{"compound": "ordered In0.5Al0.5P", "space_group": "P3m1, No. 156", "method": "PBEsol", "mean electron mass [m_e]": 0.35}
{"compound": "Pa2Pt5Sc2Zr", "space_group": "Cmcm, No. 63", "system": "no spin", "method": "r2SCAN", "volume [Å³/atom]": 20.2}
{"compound": "AlB2N3", "space_group": "I-4m2, No. 119", "system": "+1% biaxial strain in the (100) plane, other dimensions held", "method": "HSE06@PBE", "computed smallest direct gap [eV]": 4.952}
{"compound": "Fe2NiO4", "space_group": "R3m, No. 160", "method": "PBE+U", "density [g/cm³]": 5.05, "lab value": "Fe2NiO4 (inverse spinel, Fd-3m): density 5.37 g/cm³ (298 K, X-ray density)"}
{"compound": "NbO5V", "space_group": "P4/nmm, No. 129", "method": "r2SCAN", "volume [Å³/atom]": 13.4}
{"compound": "matlockite-type BaBrF", "space_group": "P4/nmm, No. 129", "method": "PBEsol", "bulk modulus [GPa]": 43, "lab value": "bulk modulus 42.5 GPa (Brillouin scattering and ultrasonic)"}
{"compound": "PTe2Ti2", "space_group": "R-3m, No. 166", "method": "r2SCAN", "share of sunlight that a flat surface absorbs [%]": 54, "transmittance of daylight through a film 200 nm thick [%]": 0.0, "ratio of the second-greatest to the greatest of the three principal plasma energies": 1, "reflectance at 555 nm [%]": 45, "plasmonic quality −ε1/ε2 at 555 nm": 0.00, "contrast of the reflectance between polarisations at 555 nm [points]": 4}
{"compound": "Cs2ZnOs(CN)6", "space_group": "Fm-3m", "method": "r2SCAN+rVV10", "shear modulus [GPa]": 10, "Young's modulus [GPa]": 29}
{"compound": "P3SY4", "space_group": "Pm-3m, No. 221", "method": "PET-OMAD-S (machine-learned potential)", "shear modulus (Hill average) [GPa]": 58.39, "Young's modulus (Hill average) [GPa]": 145.9, "highest zone-centre vibration of the computed cell [cm⁻¹]": 289.0, "energy of mixing from YS and YP in the Fm-3m structure [meV/atom]": -52.52, "Poisson's ratio (Hill average)": 0.250, "longitudinal speed of sound in a polycrystal [km/s]": 6.153}
{"compound": "O2SY2", "space_group": "Immm, No. 71", "method": "r2SCAN", "energy of formation [eV/atom]": -3.44}
{"compound": "Y4GaAlSi6", "space_group": "P-6m2", "method": "r2SCAN", "volume [Å³/atom]": 19.6}
{"compound": "CaSe", "space_group": "Fm-3m, No. 225", "system": "on the lattice of CaS", "method": "PBE+D3(BJ)", "computed band gap [eV]": 1.65, "lab value": "unstrained CaSe (NaCl type, Fm-3m): band gap 3.85 eV (single crystal, 2 K, indirect, X conduction band to Gamma valence band)"}
{"compound": "pyrite-type MgSe2", "method": "BLYP", "volume [Å³/atom]": 24.3}
{"compound": "MoW3Se8", "system": "sheet, +2% biaxial strain in its plane", "method": "r2SCAN", "energy relative to the unstrained cell [meV/atom]": 11.34, "mean in-plane stress, positive in tension [N/m]": 2.826}
{"compound": "HfMoN", "space_group": "P3m1, No. 156", "method": "PBEsol", "lowest optical phonon at the zone centre (negative if imaginary) [cm⁻¹]": 140.1}
{"compound": "Ca2GdAs2", "space_group": "R-3m", "method": "r2SCAN", "energy of formation [eV/atom]": -1.30}
{"compound": "B2 PdCu", "space_group": "Pm-3m", "system": "+1% uniaxial strain along [110]", "method": "r2SCAN", "mean Fermi velocity [10⁵ m/s]": 4.213, "Drude plasma energy (mean over directions) [eV]": 5.934, "resistivity times mean free path, ρλ (mean over directions) [10⁻¹⁶ Ω m²]": 10.22, "energy relative to the unstrained cell [meV/atom]": 0.546, "uniaxial stress, positive in tension [GPa]": 1.340}
{"compound": "AlIn2N3", "space_group": "Cmc2_1, No. 36", "system": "+3% biaxial strain in the (001) plane", "method": "SevenNet-0 (machine-learned potential)", "energy relative to the unstrained cell [meV/atom]": 20.55, "mean in-plane stress, positive in tension [GPa]": 7.407}
{"compound": "CeN5NbZr3", "space_group": "R3m, No. 160", "method": "r2SCAN", "energy of formation [eV/atom]": -1.75}
{"compound": "BrFRb2", "space_group": "R-3m, No. 166", "method": "r2SCAN+rVV10", "net moment [μB/atom]": 0.00}
{"compound": "CTaW", "space_group": "R3m, No. 160", "method": "PBEsol", "resistivity times mean free path, ρλ (mean over directions) [10⁻¹⁶ Ω m²]": 9.241, "resistivity times mean free path, ρλ (in the basal plane) [10⁻¹⁶ Ω m²]": 9.157, "resistivity times mean free path, ρλ (along c) [10⁻¹⁶ Ω m²]": 9.413, "Poisson's ratio (Hill average)": 0.350, "longitudinal speed of sound in a polycrystal [km/s]": 5.123, "transverse speed of sound in a polycrystal [km/s]": 2.459}
{"compound": "AlB3N4", "space_group": "P-4m2", "system": "-2.25% biaxial strain in the (100) plane", "method": "PBEsol", "bulk modulus [GPa]": 369}
{"compound": "Ni3Pt5Zn2", "space_group": "Cmmm", "system": "double counting: fixed, kelvin: 600", "method": "PBEsol+DMFT at 600 K with a fixed double counting", "magnetic ions' share of the states at the poorer edge of the gap by DMFT, taken as 0 if there is no gap or a wide band sets it [%]": 0.0}
{"compound": "half-Heusler NiSbTi", "method": "PBEsol", "volume [Å³/atom]": 16.9, "lab value": "volume 16.92 Å³/atom (diffraction)"}
{"compound": "AlAs2B", "space_group": "P-4m2, No. 115", "system": "at 2 GPa", "method": "PET-OMat-S (machine-learned potential)", "volume [Å³/atom]": 18.2}
{"compound": "FLi", "method": "WC", "remark": "doubtful", "hole mass (harmonic mean over directions) [m_e]": 2.321}
{"compound": "CaRu2P2", "space_group": "I4/mmm", "method": "PET-OMAD-S (machine-learned potential)", "elastic constant C44 [GPa]": 72.60, "Poisson's ratio (Hill average)": 0.212, "longitudinal speed of sound in a polycrystal [km/s]": 5.842, "transverse speed of sound in a polycrystal [km/s]": 3.531, "elastic Debye temperature [K]": 464.9}
{"compound": "hexagonal diamond Si", "space_group": "P6_3/mmc, No. 194", "method": "PBEsol", "lattice constant a [Å]": 3.825, "lattice constant c [Å]": 6.321, "density [g/cm³]": 2.330, "mean distance to the nearest neighbour [Å]": 2.347, "lab value": "a = 3.8, c = 6.28 Å (Si(IV), hexagonal hP4, 293 K, metastable phase); Si (α): density 2.33 g/cm³ (298 K)"}
{"compound": "ScF3", "space_group": "Pnma", "method": "r2SCAN", "net moment [μB/atom]": 0.00}
{"compound": "BiClS", "space_group": "P2_1/m, No. 11", "method": "r2SCAN+rVV10", "density [g/cm³]": 5.83, "energy above competing phases [meV/atom]": 34, "cohesive energy [eV/atom]": 3.11, "lab value": "BiClS (Pnma): density 6.04 g/cm³ (298 K, X-ray)"}
{"compound": "AlAs3BGa", "space_group": "P3m1, No. 156", "method": "GW (G0W0@PBE)", "computed smallest direct gap [eV]": 0.874}
{"compound": "A15 Nb3Sn", "space_group": "Pm-3n, No. 223", "method": "linear response in r2SCAN", "electron-phonon coupling λ in r2SCAN": 1.87, "lab value": "electron–phonon coupling constant 1.67"}